Simulation summary

1. Pd8SbTe2 (C2/m), (100) facet, 14.2 Å film: PBEsol+DMFT γ 12.17 mJ/(mol K²)
2. CoAg2AuIn2 (P-4m2): PBEsol+DMFT γ 8.574 mJ/(mol K²)
3. YCoAlGa (Cmc2_1): PBEsol+DMFT γ 9.280 mJ/(mol K²)
4. Nb7Mn (I4/mmm): PBEsol+DMFT γ 23.928 mJ/(mol K²)
5. TiZrV2N4 (P3m1), on the lattice of TiNbV2N4: PBEsol+DMFT γ 12.488 mJ/(mol K²)
6. MoAuAl (I4mm): PBEsol+DMFT γ 4.176 mJ/(mol K²)
7. Ba2CuO3 (Immm): PBEsol+DMFT γ 1.974 mJ/(mol K²)
8. Pd2SSe (P-4m2): PBEsol+DMFT γ 0.932 mJ/(mol K²)
9. V2Te (P4/nmm), on the lattice of Ta2Te: PBEsol+DMFT γ 11.904 mJ/(mol K²)
10. FeIr7 (Fm-3m): PBEsol+DMFT (remark: not the ground state) γ 30.168 mJ/(mol K²)
11. MnWFeB2 (Cmmm): PBEsol+DMFT γ 28.535 mJ/(mol K²)
12. MoSbBi (I4/mmm): PBEsol+DMFT γ 3.978 mJ/(mol K²)
13. Co2Si (P-62m), on the lattice of Pd2Si: PBEsol+DMFT γ 104.04 mJ/(mol K²)
14. Mo2Zn (P-3m1): PBEsol+DMFT γ 2.796 mJ/(mol K²)
15. La2Co5PtAl4 (Cmmm): PBEsol+DMFT γ 43.37 mJ/(mol K²)
16. RuOCl2 (Immm), at 6 GPa: PBEsol+DMFT γ 2.892 mJ/(mol K²)
17. Sc2Ni2Zn (Immm), -1.5% biaxial strain in the (010) plane: PBEsol+DMFT γ 8.390 mJ/(mol K²)
18. Ni8As2P (C2/m): PBEsol+DMFT γ 14.27 mJ/(mol K²)
19. Cr3Si-type Nb3Sb: PBEsol+DMFT γ 4.040 mJ/(mol K²); vs observed: Sommerfeld coefficient 4.4 mJ/(mol K²) (A15, heat capacity)
20. MoCu2B4 (Immm), +0.75% uniaxial strain along [010]: PBEsol+DMFT γ 11.781 mJ/(mol K²)
21. W2MoCrN4 (P-6m2): PBEsol+DMFT γ 15.480 mJ/(mol K²)
22. La3Ni2S6 (I4/mmm), +1.2% biaxial strain in the (001) plane: PBEsol+DMFT γ 49.64 mJ/(mol K²)
23. NbW4Si3C8 (P3m1): PBEsol+DMFT γ 17.18 mJ/(mol K²)
24. Zr3VN2 (Amm2): PBEsol+DMFT γ 9.204 mJ/(mol K²)
25. MnGa4 (Im-3m): PBEsol+DMFT γ 18.305 mJ/(mol K²); vs observed: Sommerfeld coefficient 9.15 mJ/(mol K²) (at low temperatures, by relaxation calorimetry, on several crystals glued together)
26. Zr2VGe6 (C222): PBEsol+DMFT γ 8.703 mJ/(mol K²)
27. Y3Ru2Au (P4/mmm): PBEsol+DMFT γ 8.712 mJ/(mol K²)
28. SnMoS2Te2 (P-6m2): PBEsol+DMFT γ 2.754 mJ/(mol K²)
29. WV2S5Te (Cm), on the lattice of WMo2S5Te: PBEsol+DMFT γ 35.685 mJ/(mol K²)
30. VMnCoPd (Pmmm): PBEsol+DMFT γ 44.08 mJ/(mol K²)
31. Ta2VFe (P4/mmm), (110) facet, 4.3 Å film: PBEsol+DMFT γ 19.388 mJ/(mol K²)
32. 1T-CoSe2, freestanding sheet, 1 layer: PBEsol+DMFT γ 6.123 mJ/(mol K²)